r2SCAN+D3(BJ) run on Rb2P5N (space group No. 69) (remark: doubtful) finished: static k value = 7.5
r2SCAN+U and HSE06 run on rutile-type CoF2 finished: static k value = 5.8; vs lab value: static permittivity 5.79 (rutile, single crystal, in the basal plane, 300 K, infrared reflectivity)